Calculated properties

| crystal | space group | system | method | remark | result | lab value |
|---|---|---|---|---|---|---|
| cubic perovskite SrNbO3 | Pm-3m | - | DFT (r2SCAN) | - | net magnetic moment μ 0.00 μB per atom | - |
| tetragonal Ba2SrNAs | P4/mmm | - | PET-MAD-S 1.6+D3(BJ) (machine-learned potential) | - | lowest zone-center optical phonon frequency (negative if imaginary) -31.55 cm-1 | - |
| Se2S | C2 | at 300 K | r²SCAN+rVV10 | - | force from third-order IFCs as % of that from second-order IFCs at classical thermal displacements 19; Γ_4ph as a percentage of Γ_total for heat-carrying phonons 12; Wigner coherence term as a percentage of total κL 3 | - |
| tetragonal Rb3SbO4 | I-42m | - | hybrid DFT (HSE06) | - | calculated smallest direct gap 4.22 eV; calculated E_gap with SO coupling 4.13 eV; calculated min. direct gap (incl. SOC) 4.22 eV | - |
| argyrodite-type Ag7TaS6 | Pc | F on the S site, lattice site 2a (0.94 0.25 0.36), growth environment most favourable for its incorporation | r²SCAN with HSE06 band edges | - | formation energy for EF in the middle of the band gap 0.91 eV | - |
| monoclinic Li3AlF6 | P21/c | - | r²SCAN0 | - | net magnetic moment μ 0.00 μB per atom | - |
| monoclinic ZnMnP2O7 | P21/c | - | r²SCAN+U | - | root-mean-square displacement of Zn along one axis at 298 K 0.084 Å; root-mean-square displacement of Mn along one axis at 298 K 0.082 Å; root-mean-square displacement of P along one axis at 298 K 0.068 Å; root-mean-square displacement of O along one axis at 298 K 0.095 Å | - |
| orthorhombic Mg8Rh2Bi3 | Cmmm | - | DFT (r2SCAN) | - | orbital-resolved DOS at EF for Rh 4d (eV⁻¹ per Rh atom) 0.23; orbital-resolved DOS at EF for Bi 6s (eV⁻¹ per Bi atom) 0.016; orbital-resolved DOS at EF for Bi 6p (eV⁻¹ per Bi atom) 0.62 | - |
| trigonal KMgCrF6 | P-31c | - | r²SCAN+U | - | minimum Cr–F interatomic distance 1.92 Å; minimum Mg–F interatomic distance 1.99 Å; minimum K–F interatomic distance 2.65 Å | - |
| Pt2RhTe6 | P-31m | - | r²SCAN+rVV10 | - | reflectivity for light of wavelength 450 nm 60 %; reflectivity for light of wavelength 550 nm 60 %; reflectivity for light of wavelength 633 nm 59 %; reflectivity for light of wavelength 650 nm 59 % | - |
| orthorhombic VMoAs2 | Pmc21 | (001)-oriented surface, top layer As, then Mo and, on the other side, top layer As, then V | DFT (r2SCAN) | - | mean E_surf 1.90 J m-2; half the trace of the mean surface stress tensor (tensile positive) 1.3 N/m | - |
| hexagonal Li2Ni12P7 | P-6 | - | DFT (r2SCAN) | - | L* value 78; CIELAB red-green coordinate a* -3; CIELAB b* 8; colour coordinate C* (CIELAB) 8 | - |
| orthorhombic NH4Al(CO3)(OH)2 | Pnma | - | r²SCAN+rVV10 | - | ΔE_hull 0.0 meV per atom; cohesion energy 4.61 eV atom⁻¹; density 2.11 g/cm³ | - |
| orthorhombic TaRu2 | Pnma | - | DFT (r2SCAN) | - | interband ε2 at 3 eV 28; interband ε2 at 5 eV 17 | - |
| tetragonal ZrP2S6 | P42/m | S vacancy defect, Wyckoff site 4j, x = 0.18, y = 0.84, z = 0, optimal growth conditions for forming the defect | r²SCAN with HSE06 band edges | From another starting structure this defect rearranged the whole cell, so a lower form exists, its energies are upper limits, and its levels may be wrong | formation energy (charge +2, Fermi level at VBM) 0.30 eV; formation energy (charge +1, Fermi level at VBM) 0.28 eV; formation energy (charge 0, Fermi level at VBM) 0.68 eV; formation energy (charge -1, Fermi level at VBM) 3.46 eV; formation energy (charge -2, Fermi level at VBM) 6.04 eV | - |
| rhombohedral Sc4Zn3Al | R-3m | - | DFT (r2SCAN) | - | mean atoms-in-molecules (AIM) charge on Sc 1.41 e; mean atoms-in-molecules (AIM) charge on Zn -1.41 e; mean atoms-in-molecules (AIM) charge on Al -1.41 e | - |
| sillenite Bi12SiO20 | - | hole carriers | r²SCAN + spin-orbit coupling | - | maximum S²σ/τ at 300 K 11 ×10¹⁰ W/(m K² s); maximum S²σ/τ at 600 K 18 ×10¹⁰ W/(m K² s); maximum S²σ/τ at 900 K 19 ×10¹⁰ W/(m K² s) | - |
| orthorhombic BaNb8O14 | Pbam | temp. 300 K | DFT (r2SCAN) | - | force from third-order IFCs as % of that from second-order IFCs at classical thermal displacements 14; Γ_4ph as a percentage of Γ_total for heat-carrying phonons 3; Wigner coherence term as a percentage of total κL 7 | - |
| orthorhombic W2TiMoS8 | Pmm2 | - | rVV10 | - | E_form -0.99 eV atom⁻¹ | - |
| tetragonal Pd6CuBi | P4/mmm | - | DFT (r2SCAN) | - | density of states at the Fermi level with spin-orbit coupling 0.77 per eV per atom | - |
| P63/mmc BN (0001)/I-42m Cu2CdSnTe4 (001) junction | - | - | r²SCAN+rVV10 with HSE06 band edges | - | valence band offset Ev(BN) − Ev(Cu2CdSnTe4) -1.72 eV; conduction band offset Ec(BN) − Ec(Cu2CdSnTe4) 3.28 eV | - |
| tetragonal Ag4SbS5 | I4/m | - | DFT (r2SCAN) | - | modulus of rigidity (G) 24.1 GPa; Young modulus 65.1 GPa; Poisson's coefficient ν 0.35; density 6.14 g/cm³; bulk modulus −V(∂P/∂V) 70.4 GPa; universal elastic anisotropy (AU) 0.34 | - |
| monoclinic TlAgCo2Br6 | C2/c | - | r²SCAN+U+rVV10 | - | ΔE_hull 41 meV per atom; density 5.19 g/cm³; formation energy with SOC -0.627 eV atom⁻¹ | - |
| tetragonal YOF | - | +1.5% [110]/[001] shear strain | DFT (r2SCAN) | - | lowest zone-center optical phonon frequency (negative if imaginary) 134.8 cm-1; one-third of the trace of the high-frequency dielectric tensor 3.207; directionally averaged long-wavelength refractive index 1.791 | unstrained YOF (tetragonal, P4/nmm): refractive index 1.728 (at 589 nm, middle principal value) |
| rhombohedral CdIn4P4Se | R3m | Se vacancy defect | r²SCAN+rVV10 with HSE06 band edges | - | (0/2+) level relative to the valence band maximum 0.28 eV; (0/2+) level's depth below the conduction band minimum 0.97 eV | - |
| orthorhombic V2MnB2 | Immm | - | DFT (r2SCAN) | - | second-order elastic constant C11 367 GPa; second-order elastic constant C12 133 GPa; second-order elastic constant C13 133 GPa; second-order elastic constant C22 507 GPa; second-order elastic constant C23 54.1 GPa; second-order elastic constant C33 455 GPa | - |
| monoclinic Zn6STe5 | C2/m | - | DFT-PBEsol | - | DOS within ~0.4 eV of EF 0.306 states/eV per atom | - |
| cubic TaRuAs | F-43m | - | DFT (r2SCAN) | - | max. EO coefficient rij 0.85 pm/V; (n³r)_max 65.0 pm/V; highest n³r normalized by the relative permittivity in the field direction 2.24 pm/V; optical refractive index 4.239 | - |
| Zn5Te4S | Imm2 | - | HSE06 + spin-orbit coupling | - | intrinsic Saa(900 K) -84 uV/K; intrinsic b-axis thermopower at 900 K -1047 uV/K; intrinsic c-axis thermopower at 900 K -633 uV/K | - |
| rhombohedral Ta3W | R-3m | - | DFT (r2SCAN) | - | ωp 7.97 eV; √⟨v_F²⟩ 6.63 ×10⁵ m/s; ρ0λ product 5.49 ×10⁻¹⁶ Ω m²; minimum plasma energy ħω_p 7.61 eV; ωp,max 8.14 eV; ρλ along the most favorable axis 5.32 ×10⁻¹⁶ Ω m² | - |
| rhombohedral Y8CN3 | R-3m | - | r²SCAN+rVV10 | - | average Bader volume per Y atom 20.8 Å3; average Bader volume per C atom 21.0 Å3; average Bader volume per N atom 16.9 Å3 | - |
| orthorhombic RhGe | - | - | LAK | - | E_form -0.52 eV atom⁻¹ | formation enthalpy -110 kJ/mol (by direct synthesis calorimetry) |